{"compound": "NbCo₂Ga", "space_group": "#123", "method": "DFT (r2SCAN)", "phonon-limited resistivity at 300 K [μΩ cm]": 16}
{"compound": "zincblende AlP", "space_group": "#216", "method": "GW (G0W0 from PBE)", "calculated band gap [eV]": 2.2, "lab value": "band gap 2.5 eV (300 K)"}
{"compound": "YB₆", "space_group": "#221", "system": "+1.5% (001) biaxial strain", "method": "DFT-PBE", "calculated band gap [eV]": 0.0}
{"compound": "ZrSnSe₃", "space_group": "#62", "method": "hybrid DFT (HSE06)", "calculated least direct gap [eV]": 1.19, "lab value": "band gap 1.07 eV (orthorhombic needle-like phase, powder, diffuse reflectance)"}
{"compound": "CsGdO₂", "space_group": "#194", "method": "DFT-PBE", "density [g/cm³]": 6.88, "energy above competing phases [meV/atom]": -21, "cohesive energy [eV/atom]": 5.23}
{"compound": "Ti₂O₃", "space_group": "#12", "method": "r²SCAN+rVV10", "formation energy [eV/atom]": -3.2, "lab value": "Ti2O3 (R-3c): formation enthalpy -1518 kJ/mol (298 K)"}
{"compound": "Mg₄(CN₂)N₂", "space_group": "#166", "method": "DFT (r2SCAN)", "formation energy [eV/atom]": -0.8}
{"compound": "TeO3", "space_group": "Fd-3m", "method": "DFT (r2SCAN)", "density-of-states mass of the electrons [mₑ]": 0.28, "electron mass in the lightest direction [mₑ]": 0.29, "electron mass in the heaviest direction [mₑ]": 0.29, "density-of-states mass of the holes [mₑ]": 12.75, "hole mass in the lightest direction [mₑ]": 3.49, "hole mass in the heaviest direction [mₑ]": 3.49}
{"compound": "NaLuMnSc₂F₁₂", "space_group": "#1", "method": "DFT (r2SCAN)", "density [g/cm³]": 4.96, "energy above competing phases [meV/atom]": 40, "cohesive energy [eV/atom]": 5.47}
{"compound": "Li₃YSb₂", "space_group": "#164", "system": "spin-unpolarized", "method": "DFT (r2SCAN)", "formation energy [eV/atom]": -1.0}
{"compound": "LaHg2", "space_group": "P6/mmm", "method": "WC", "density of states within about 0.2 eV of the Fermi level [states/eV per atom]": 0.690, "mean Fermi velocity [10⁵ m/s]": 5.522}
{"compound": "LaMnO₃", "space_group": "#15", "method": "r²SCAN+U", "volume [Å³/atom]": 12, "lab value": "LaMnO3 (Pnma): volume 12.24 Å³/atom (298 K, diffraction)"}